Computed values

CuPdV₃ (#107) | DFT-PBEsol | lowest optical-branch frequency at the BZ center (negative for an imaginary mode) 136.1 cm⁻¹
double perovskite TaLa₂NaO₆, (010) plane strained biaxially by -1.6% | DFT (r2SCAN) | lowest optical-branch frequency at the BZ center (negative for an imaginary mode) 65.31 cm⁻¹ | average ε_∞ 4.219 | polarization-averaged long-wavelength refractive index 2.054
TiHfGe₂O₈ (#82) | DFT-PBEsol | lowest optical-branch frequency at the BZ center (negative for an imaginary mode) 141.2 cm⁻¹ | average ε_∞ 5.684 | polarization-averaged long-wavelength refractive index 2.384 | Δn (n_e − n_o) -0.099
Hg₃S₂Se (#115) | DFT (r2SCAN) | lowest optical-branch frequency at the BZ center (negative for an imaginary mode) 10.78 cm⁻¹
Ta4W (I4/m) | DFT-PBEsol | lowest optical-branch frequency at the BZ center (negative for an imaginary mode) 123.4 cm⁻¹
Pb5S3Se2 (C2/m) | DFT (r2SCAN) | lowest optical-branch frequency at the BZ center (negative for an imaginary mode) 24.75 cm⁻¹
wurtzite magnesium telluride (#186), (0001) plane strained biaxially by +0.75% | DFT (r2SCAN) | lowest optical-branch frequency at the BZ center (negative for an imaginary mode) 42.63 cm⁻¹ | isotropic average of the lattice thermal conductivity tensor at 300 K 17.08 W/mK | lattice thermal conductivity perpendicular to the c axis at 300 K 16.18 W/mK | lattice thermal conductivity κ_L along c at 300 K 18.88 W/mK | Tr(κ_L)/3 at 300 K with zero isotopic mass variance 18.18 W/mK
Ga₂MgSeSTe₂ (#1) | DFT-PBEsol | lowest optical-branch frequency at the BZ center (negative for an imaginary mode) 58.81 cm⁻¹ | average ε_∞ 7.820 | polarization-averaged long-wavelength refractive index 2.796
HfZrTi2Ni4Ge4 (Pm), +1.12% shear strain between [010] and [001] | DFT (r2SCAN) | lowest optical-branch frequency at the BZ center (negative for an imaginary mode) 112.8 cm⁻¹
Zn₃CaO₄ (#38) | DFT-PBEsol | lowest optical-branch frequency at the BZ center (negative for an imaginary mode) 47.02 cm⁻¹
Al₂Sr₆O (#225) | DFT-PBEsol | lowest optical-branch frequency at the BZ center (negative for an imaginary mode) -42.05 cm⁻¹
Mg2BeS3 (Cc), +1.5% shear strain between [010] and [001] | DFT (r2SCAN) | lowest optical-branch frequency at the BZ center (negative for an imaginary mode) 101.2 cm⁻¹ | average ε_∞ 4.157 | polarization-averaged long-wavelength refractive index 2.039
NbVRuC (P-6m2) | DFT-PBEsol | lowest optical-branch frequency at the BZ center (negative for an imaginary mode) 51.64 cm⁻¹ | ab-plane electron-phonon resistivity at 300 K 37.08 micro-ohm cm | c-axis electron-phonon resistivity at 300 K 89.25 micro-ohm cm | EPC constant λ 0.849 | conduction-electron mean free path at 300 K 2.314 nm
PtCs₂Cl₂Br₂ (#25) | vdW-DF3-opt2 | lowest optical-branch frequency at the BZ center (negative for an imaginary mode) 53.32 cm⁻¹
HfCuZn2 (F-43m) | hybrid DFT (HSE06) | lowest optical-branch frequency at the BZ center (negative for an imaginary mode) 144.1 cm⁻¹
xenon (Xe) (#194), 3 GPa | HSE06+D3 | lowest optical-branch frequency at the BZ center (negative for an imaginary mode) 34.41 cm⁻¹
Mg2Co3In (Cmmm), on the lattice of Mg2Rh3In | DFT (r2SCAN) (remark: doubtful: the run may have ended in a false, metastable or unconverged electronic or spin state) | lowest optical-branch frequency at the BZ center (negative for an imaginary mode) -597.1 cm⁻¹
CMn2 (P-3m1), on the lattice of CV2 | DFT (r2SCAN) | lowest optical-branch frequency at the BZ center (negative for an imaginary mode) 197.4 cm⁻¹
Be₂MgSeS₂ (#9), uniaxially strained by +1.2% along [001] | hybrid DFT (HSE06) | lowest optical-branch frequency at the BZ center (negative for an imaginary mode) 95.38 cm⁻¹
PdMgTe (#216) | DFT-PBEsol | lowest optical-branch frequency at the BZ center (negative for an imaginary mode) 123.9 cm⁻¹
Cu₃BaO₄ (#65), (010) plane strained biaxially by +1% | DFT-PBEsol | lowest optical-branch frequency at the BZ center (negative for an imaginary mode) 99.67 cm⁻¹
NiSi2 (Fm-3m), +2% biaxial strain in the (001) plane, other dimensions held | DFT (r2SCAN) | lowest optical-branch frequency at the BZ center (negative for an imaginary mode) 291.7 cm⁻¹ | ab-plane electron-phonon resistivity at 300 K 11.12 micro-ohm cm | c-axis electron-phonon resistivity at 300 K 11.67 micro-ohm cm | EPC constant λ 0.272 | conduction-electron mean free path at 300 K 13.50 nm; vs expt.: unstrained NiSi2 (Fm-3m): resistivity = 50 μΩ cm (295 K)
AlPt₂Sc₃ (#71), (001) plane strained biaxially by -2% | MACE-MPA-0 (machine-learned potential) | lowest optical-branch frequency at the BZ center (negative for an imaginary mode) 57.14 cm⁻¹
Ir₂HfSc₂ (#164), uniaxially strained by +1.5% along [112̄0] | DFT-PBEsol | lowest optical-branch frequency at the BZ center (negative for an imaginary mode) 118.3 cm⁻¹